Computed values

Sc2FeRh5B2 (P4/mbm, No. 127) by DFT-PBEsol => current weighted mean free path at 300 K 7.1 nm, currents spin polarisation towards the majority 41 %
MgCd2Se2S (Cmc21, No. 36), temperature: 300, mass of: Cd, mass: 200.6 by Boltzmann equation in r2SCAN+rVV10, with Cd's mass set to 200.6 => mean lattice thermal conductivity at 300 K by the Boltzmann equation in r2SCAN, with one element's mass changed 3.49 W/(m K), lattice thermal conductivity in its best direction at 300 K by the Boltzmann equation in r2SCAN, with one element's mass changed 3.82 W/(m K), lattice thermal conductivity in its worst direction at 300 K by the Boltzmann equation in r2SCAN, with one element's mass changed 3.25 W/(m K), ratio of the best direction's lattice thermal conductivity to the worst's at 300 K by the Boltzmann equation in r2SCAN, with one element's mass changed 1.17, mean lattice thermal conductivity with one isotope of each element at 300 K by the Boltzmann equation in r2SCAN, with one element's mass changed 3.56 W/(m K), mean width of the phonons, as a share of their frequency, at 300 K by the Boltzmann equation in r2SCAN, with one element's mass changed 1.80 %
BaRaTe6 (P-4, No. 81) by DFT-PBEsol => electron effective mass 0.19 m_e
KScO2 (R-3m), (0001) surface, ending in half a plane of K over O by DFT-r2SCAN (remark: The ionisation energy lies outside the usual range, so it may be wrong; The electron affinity lies outside the usual range, so it may be wrong) => surface energy 0.9 J/m2
lanthanum pentaphosphate (P21/c, No. 14) by DFT-r2SCAN => rms displacement at 298 K (O, a) 0.120 Å, rms displacement at 298 K (O, b) 0.120 Å, rms displacement at 298 K (O, c) 0.121 Å
phosphorus (Amm2, No. 38), biaxially strained by -2% in the (001) plane by revPBE0 => calculated band gap 2.2 eV [lab value: unstrained P (black phosphorus (orthorhombic), Cmce): band gap = 0.33 eV (4.4 K, scanning tunneling spectroscopy)]
Ba3Lu4O9 (R32, No. 155), self-trapped electron polaron by DFT-r2SCAN (remark: The perfect crystal gains by a distortion that a defect or a carrier set off in another calculation, so it is probably unstable at 0 K, and these numbers are for the undistorted form; no self-trapped carrier was found) => trapping energy 0.00 eV
Y3ONS2 (C2/m), interstitial H by r2SCAN with HSE06 band edges => transition level above valence band (+1/-1) 2.33 eV, transition level below conduction band (+1/-1) 0.90 eV
Ta2Nb3HfC6 (P3m1, No. 156) by DFT-PBEsol (remark: without LO-TO splitting) => highest zone-center phonon 685 cm-1
CsPdH3 (Immm, No. 71) by r2SCAN+rVV10 => volume 19 Å³/atom
Zn3Al2Se6 (R3, No. 146), hole transport by r2SCAN+SOC => Seebeck coefficient at 900 K (doping 1e+18 per cm³) 711 μV/K, Seebeck coefficient at 900 K (doping 1e+19 per cm³) 513 μV/K, Seebeck coefficient at 900 K (doping 1e+20 per cm³) 318 μV/K, Seebeck coefficient at 900 K (doping 1e+21 per cm³) 140 μV/K
CmTeF (P4/nmm, No. 129) by r2SCAN shifted to the HSE06 gap => calculated onset above band gap 0.40 eV, onset of direct absorption at 10 per μm 2.23 eV, direct absorption at 589 nm 8.2 per μm, efficiency of an ideal solar cell 0.5 μm thick by direct absorption 23.4 %